Calculated properties

Experimentally, unstrained LaH2 (Fm-3m) has a resistivity of 30 μΩ cm (295 K). When cubic LaH2 (+2% biaxial strain in the (001) plane) is calculated with r2SCAN, the lowest zone-center optical phonon frequency (negative if imaginary) is 783.7 cm^-1, the ab-plane electron-phonon resistivity at 300 K is 23.99 micro-ohm cm, the c-axis resistivity due to electron-phonon scattering at 300 K is 21.35 micro-ohm cm, the electron-phonon coupling constant λ is 0.268 and the electronic mean free path ℓ at 300 K is 7.727 nm.
When Ti2RuAl in #225 is calculated with PBEsol, the lowest zone-center optical phonon frequency (negative if imaginary) is 140.9 cm^-1.
We ran PBEsol on cuprite (Cu2O) (at 8 GPa) and found that its lowest zone-center optical phonon frequency (negative if imaginary) is 55.30 cm^-1.
Measurements on Mo0.6Ta0.4 (alloy, Im-3m) find a resistivity of 21.2 μΩ cm (273 K, dc four-probe). We ran PBEsol on Ta2Mo3 in #166 and found that its lowest zone-center optical phonon frequency (negative if imaginary) is 154.8 cm^-1, its ab-plane electron-phonon resistivity at 300 K is 5.224 micro-ohm cm, its c-axis resistivity due to electron-phonon scattering at 300 K is 6.339 micro-ohm cm, its electron-phonon coupling constant λ is 0.229 and its electronic mean free path ℓ at 300 K is 18.17 nm.
We ran GFN1-xTB (tight binding) on SbAl3As4 in P-43m and found that its lowest zone-center optical phonon frequency (negative if imaginary) is -29.51 cm^-1.
We ran PET-MAD-S 1.6 (machine-learned potential) on perovskite MgCNi3 (+2% biaxial strain in the (001) plane, other dimensions held) and found that its lowest zone-center optical phonon frequency (negative if imaginary) is 148.2 cm^-1.
We ran PBEsol on tetragonal LaOCl in P4/nmm and found that its lowest zone-center optical phonon frequency (negative if imaginary) is 115.3 cm^-1.
We ran PBEsol on Ti2O3 in #164 and found that its lowest zone-center optical phonon frequency (negative if imaginary) is 129.7 cm^-1.
We ran PBEsol on rocksalt ScN (+2.25% biaxial strain in the (001) plane) and found that its lowest zone-center optical phonon frequency (negative if imaginary) is 226.3 cm^-1.
We ran PBEsol on VC2 in #191 (on the lattice of VB2) and found that its lowest zone-center optical phonon frequency (negative if imaginary) is -479.0 cm^-1.
When ordered Cd0.5Zn0.5Se in #115 is calculated with PBEsol, the lowest zone-center optical phonon frequency (negative if imaginary) is 52.47 cm^-1, the mean κ_lat (T = 300 K) is 7.244 W/mK, the lattice thermal conductivity κ⊥ (normal to c) at 300 K is 7.382 W/mK, the phonon thermal conductivity along the c-axis at 300 K is 6.968 W/mK and the κl,avg (300 K, no isotope scattering) is 7.417 W/mK.
We ran MACE-MPA-0 (machine-learned potential) on Rb4VS4 in #215 and found that its lowest zone-center optical phonon frequency (negative if imaginary) is 20.89 cm^-1.